Calculated properties

* K2ThTe3O12 (Pnma): r2SCAN E<sub>hull</sub> 0.0 meV/atom, crystal binding energy relative to isolated atoms 4.52 eV/atom, density 5.56 g/cc, formation energy E<sub>f</sub> calculated with spin–orbit coupling (SOC) -1.810 eV/atom
* monoclinic AgZnGaTe<sub>3</sub> (Cm), 300 K: r2SCAN+rVV10 phonon frequency at which cumulative κ<sub>lat</sub> reaches 50% of the total 25 cm⁻¹, phonon frequency at which cumulative κ<sub>lat</sub> reaches 90% of the total 73 cm⁻¹
* orthorhombic BaGa<sub>4</sub>O<sub>7</sub> (Pmn2<sub>1</sub>), 600 K: r2SCAN lattice thermal conductivity along the a axis 0.95 W m⁻¹ K⁻¹, κ<sub>lat</sub> (b axis) 0.94 W m⁻¹ K⁻¹, κ<sub>L</sub>,c 1.0 W m⁻¹ K⁻¹
* monoclinic Na<sub>2</sub>Cu<sub>4</sub>S<sub>3</sub> (C2/m), valence-band holes: r2SCAN+SOC (remark: The undoped crystal's own electrons and holes change the coefficient by 10 μV/K or more up to 10¹⁹ per cm³ at 300 K, up to 10²⁰ at 600 K and up to 10²⁰ at 900 K, and the second set's often at heavier doping and lower temperature too. Those values hang on the gap, and on giving electrons and holes the same relaxation time. r2SCAN usually makes a gap too narrow. HSE06 gives these bands a gap of 0.78 eV) S (300 K, doping 1e+18 cm⁻³) 176 uV/K, S (300 K, doping 1e+19 cm⁻³) 290 uV/K, S (300 K, doping 1e+20 cm⁻³) 134 uV/K, S (300 K, doping 1e+21 cm⁻³) 28 uV/K
* Pd(111)/BaSe(100) stack: r2SCAN+rVV10 with HSE06 band edges (remark: this method failed a lab check: a barrier's change between two metals on one substrate) electron Schottky barrier 1.02 eV, hole Schottky barrier 1.64 eV
* hexagonal ZnTe (zinc telluride) (P6<sub>4</sub>22), under uniaxial strain of +2.25% in the [0001] direction: WC (remark: without LO-TO splitting) highest phonon wavenumber at q = 0 (without LO–TO splitting) 195 cm⁻¹ [experiment: unstrained ZnTe (zinc blende, F-43m): highest zone-centre phonon = 177 cm⁻¹ (single crystal, 300 K, off-resonance Raman)]
* tetragonal PdTe (palladium monotelluride) (P4<sub>2</sub>/mmc): PBEsol near-Fermi-level density of states (DOS, window half-width ≈ 0.2 eV) 0.161 states/eV per atom, Fermi velocity averaged over the Fermi surface 7.151 10⁵ m/s, polarization-averaged intraband plasma energy 2.780 eV, basal-plane Drude plasma energy ħω_p 2.603 eV, free-carrier plasma energy in the c direction 3.105 eV, orientation-averaged ρλ product 46.59 10⁻¹⁶ Ω m²
* monoclinic Sn<sub>7</sub>Ga<sub>2</sub>O<sub>6</sub> (C2/m): r2SCAN E<sub>f</sub> -0.82 eV/atom
* NaMoP2O7 (P21/c): r2SCAN+U shifted to the HSE06 gap refractive index at 589 nm in a direction 7° from the a axis 1.73, RI at 589 nm (along b) 1.76, n (λ = 589 nm, E nearly ⊥ ab) 1.76
* BaSnF6(11-20)/hexagonal MoTe2(0001) interface: r2SCAN+rVV10 with HSE06 band edges valence band lineup (BaSnF<sub>6</sub> measured from MoTe<sub>2</sub>) -5.97 eV, conduction band lineup (BaSnF<sub>6</sub> measured from MoTe<sub>2</sub>) 0.570 eV
* hexagonal ScMgGe (P-62m): r2SCAN plasma energy 1.60 eV, root-mean-square Fermi velocity 2.46 ×10⁵ m/s, resistivity–mean free path product (ρλ) 51.4 ×10⁻¹⁶ Ω m², minimum plasma frequency 1.47 eV, maximum plasma energy ħω_p 1.83 eV, ρλ product along the best axis 43.2 ×10⁻¹⁶ Ω m²
* Bi<sub>12</sub>GeO<sub>20</sub>(100)/monoclinic BiVO<sub>4</sub>(010): r2SCAN+rVV10 work per unit area to separate the interface into two free surfaces 0.780 J/m^2, shortest distance across the interface 2.11 Å
* MnGe (P6/mmm): r2SCAN principal EFG component V<sub>zz</sub> at the Mn site -6.65 ×10²¹ V/m², η of the EFG at Mn 0.80, abs(C<sub>Q</sub>) for Mn 53.0 MHz, Mn NQR frequency ν<sub>NQR</sub> (highest line) 14.5 MHz
* La2SbO5F (P21/c): r2SCAN E<sub>hull</sub> 0.0 meV/atom, crystal binding energy relative to isolated atoms 5.96 eV/atom, density 6.80 g/cc, formation energy E<sub>f</sub> calculated with spin–orbit coupling (SOC) -3.120 eV/atom
* baddeleyite (zirconium oxide), Si<sub>Zr</sub>–Cl<sub>O</sub>: HSE06 (remark: Cl_O–Si_Zr(+5) can rearrange into a lower defect; Cl_O–Si_Zr(+5) may not be converged; the host may rearrange around Cl_O–Si_Zr(+3); the host may rearrange around Cl_O–Si_Zr(+5)) (3+/5+) defect level below the bottom of the conduction band 4.96 eV
* Y4CoGa12 (Im-3m): r2SCAN density of states at the Fermi energy 0.27 per eV per atom
* zircon-type cerium orthovanadate: HSEsol, Reuss's bound, as under hydrostatic pressure B<sub>0</sub> 122 GPa [experiment: bulk modulus = 112 GPa (powder, high-pressure XRD)]
* triclinic MnV(P<sub>2</sub>O<sub>7</sub>)<sub>2</sub> (P1): r2SCAN+U manganese 3d occupation number per atom 4.8, Mn 3d-band center vs. VBM (occupied states) -3.51 eV, vanadium 3d occupation number per atom 2.8, V 3d-band center vs. VBM (occupied states) -5.14 eV, phosphorus 3p occupation number per atom 1.1, P 3p-band center vs. VBM (occupied states) -6.12 eV
* orthorhombic MgZnSe<sub>2</sub> (Pmn2<sub>1</sub>), conduction-band electrons: r2SCAN+SOC S (300 K, doping 1e+18 cm⁻³) -273 uV/K, S (300 K, doping 1e+19 cm⁻³) -106 uV/K, S (300 K, doping 1e+20 cm⁻³) -28 uV/K
* CuAl2-type dimanganese boride, (101) surface plane: r2SCAN surface energy σ 2.35 J/m^2
* amorphous Ge35Te46Se19: r2SCAN+rVV10 (remark: a learned potential made the glass) average BEC of Ge 2.16 e, average BEC of Se -1.78 e, average BEC of Te -0.87 e
* rhombohedral Cu<sub>2</sub>ReCl<sub>6</sub> (R-3): r2SCAN+rVV10 shifted to the HSE06 gap refractive index for 589 nm light polarised normal to the c axis 2.94, index of refraction along c at a wavelength of 589 nm 2.35
* monoclinic KCdMnCl<sub>6</sub> (C2/c): r2SCAN+U+rVV10 mean atomic volume 27.4 A^3/atom
* orthorhombic NdFeTe<sub>3</sub> (Pnma): HSE06+D3 (remark: 4f moments left out) magnetic moment 0.62 μ_B/atom
* hexagonal Zr<sub>3</sub>Ni<sub>4</sub>Si<sub>2</sub> (P-62m): r2SCAN average partial charge on zirconium by Bader partitioning 1.58 e, average partial charge on nickel by Bader partitioning -0.61 e, average partial charge on silicon by Bader partitioning -1.14 e
* monoclinic Li<sub>2</sub>ZnGeO<sub>4</sub> (lithium zinc germanate) (Pc): HSE06 clamped-ion dielectric permittivity ε(∞) 2.96, refractive index n 1.72, Δn 0.026, sub-bandgap reflectance 0.070, high-frequency polarizability α<sub>∞</sub> 8.13 Å³ per formula unit
* Zr<sub>2</sub>InN(0001)/CaF<sub>2</sub>(111) stack: r2SCAN+rVV10 with HSE06 band edges (remark: this method failed a lab check: a barrier's change between two metals on one substrate) electron Schottky barrier 3.28 eV, hole Schottky barrier 6.21 eV
* CaMnSiO4 (Pnma): r2SCAN+U calculated direct band gap 3.28 eV
* tetragonal Nb<sub>14</sub>FePt (P4/mmm): r2SCAN mean atomic volume 17.4 A^3/atom
* hexagonal CaNi<sub>2</sub>In<sub>9</sub> (P6/mmm): r2SCAN first-neighbor distance r(Ni–In) 2.52 Å, first-neighbor distance r(Ca–In) 3.76 Å
* Li2GeO3 (Cmc21): r2SCAN optical dielectric constant calculated with r2SCAN 2.86
* monoclinic Sr<sub>5</sub>Zn<sub>4</sub> (C2/m): r2SCAN σ<sub>abs</sub>/V for a small spherical nanoparticle in water at λ = 400–700 nm 52 μm²/μm³, σ<sub>abs</sub>/V for a small spherical nanoparticle in water at λ = 700–1350 nm 5.5 μm²/μm³